{"formula": "rhombohedral WMg3O6", "sg": "R-3, no. 148", "case": "temperature: 300", "xc": "r2SCAN+U", "c-axis lattice thermal conductivity at 300 K from the Boltzmann transport equation with r2SCAN+U [W m⁻¹ K⁻¹]": 3.39}
{"formula": "monoclinic Ca5B3O9F", "sg": "Cm, no. 8", "xc": "DFT-r2SCAN", "B/G": 2.63, "longitudinal sound velocity vL [km/s]": 7.06, "sound velocity vT (shear mode) [km/s]": 3.55, "average elastic wave velocity vm [km/s]": 3.98, "θD [K]": 509, "minimum lattice thermal conductivity [W m⁻¹ K⁻¹]": 1.5}
{"formula": "hexagonal Tb3WO9B", "sg": "P63, no. 173", "case": "hydrogen interstitial", "xc": "r2SCAN with HSE06 band edges", "300 K emission peak width (FWHM) for capture of a VBM hole by the 0 charge state [eV]": 0.68}
{"formula": "RhSbTe", "sg": "P213", "xc": "DFT-r2SCAN", "specific heat capacity at constant volume cV (T = 298 K) [J/(g K)]": 0.202}
{"formula": "orthorhombic SnFe", "sg": "Cmmm, no. 65", "xc": "DFT-HSE06", "calculated band gap Eg [eV]": 0.00, "experiment": "SnFe (P6/mmm): band gap = 0 eV (metallic, no gap)"}
{"formula": "monoclinic SbSeCl", "sg": "P21/m, no. 11", "case": "in the unit cell of AsSeCl", "xc": "HSE06+D3(BJ)", "calculated direct band gap [eV]": 1.496}
{"formula": "In3SbSe2", "sg": "I4/mmm", "xc": "Eliashberg theory (on r2SCAN's linear response, with PBEsol's spin-orbit correction)", "intrinsic coherence length ξ0 (r²SCAN, SOC-corrected where applicable) [nm]": 221, "product λ⟨ω²⟩ of EPC constant and mean square phonon frequency in r2SCAN, with any SOC correction [meV²]": 88, "Allen–Dynes logarithmic average frequency [meV]": 9.5}
{"formula": "orthorhombic Al5AuPtSr", "sg": "Imm2, no. 44", "xc": "DFT-r2SCAN", "DOS at the Fermi level (SOC included) [per eV per atom]": 0.24}
{"formula": "triclinic CuRb4Ge2O7", "sg": "P-1, no. 2", "xc": "r2SCAN+U", "electron occupation of the 4p subshell per rubidium atom": 6.0, "mean energy of the filled rubidium 4p states measured from the valence band edge [eV]": -9.82, "electron occupation of the 3d subshell per copper atom": 9.2, "mean energy of the filled copper 3d states measured from the valence band edge [eV]": -3.50, "electron occupation of the 4s subshell per germanium atom": 0.5, "mean energy of the filled germanium 4s states measured from the valence band edge [eV]": -6.85}
{"formula": "rhombohedral Al2O3 (11-23)/rhombohedral CaCO3 (10-14) stack", "xc": "r2SCAN+rVV10", "interfacial work of separation [J/m2]": 1.62, "minimum distance across the interface d_min [Å]": 1.76, "interfacial dipole [eV]": -0.823}
{"formula": "AlB2-type MgB2", "sg": "P6/mmm, no. 191", "case": "p-type transport", "xc": "r2SCAN + SOC", "remark": "The undoped crystal's own electrons and holes change the coefficient by 10 μV/K or more up to 10²¹ per cm³ at 300 K, up to 10²¹ at 600 K and up to 10²¹ at 900 K, and the second set's often at heavier doping and lower temperature too. Those values hang on the overlap, and on giving electrons and holes the same relaxation time. r2SCAN can close a real gap. HSE06 gives these bands no gap", "Seebeck coefficient at 600 K and a carrier concentration of 1e+18 cm⁻³ [uV/K]": 5, "Seebeck coefficient at 600 K and a carrier concentration of 1e+19 cm⁻³ [uV/K]": 5, "Seebeck coefficient at 600 K and a carrier concentration of 1e+20 cm⁻³ [uV/K]": 5, "Seebeck coefficient at 600 K and a carrier concentration of 1e+21 cm⁻³ [uV/K]": 5}
{"formula": "orthorhombic In2PdLa", "sg": "Cmcm, no. 63", "case": "neutral vacant lanthanum site, La-rich chemical potentials", "xc": "DFT-r2SCAN", "ΔEf [eV]": 2.56}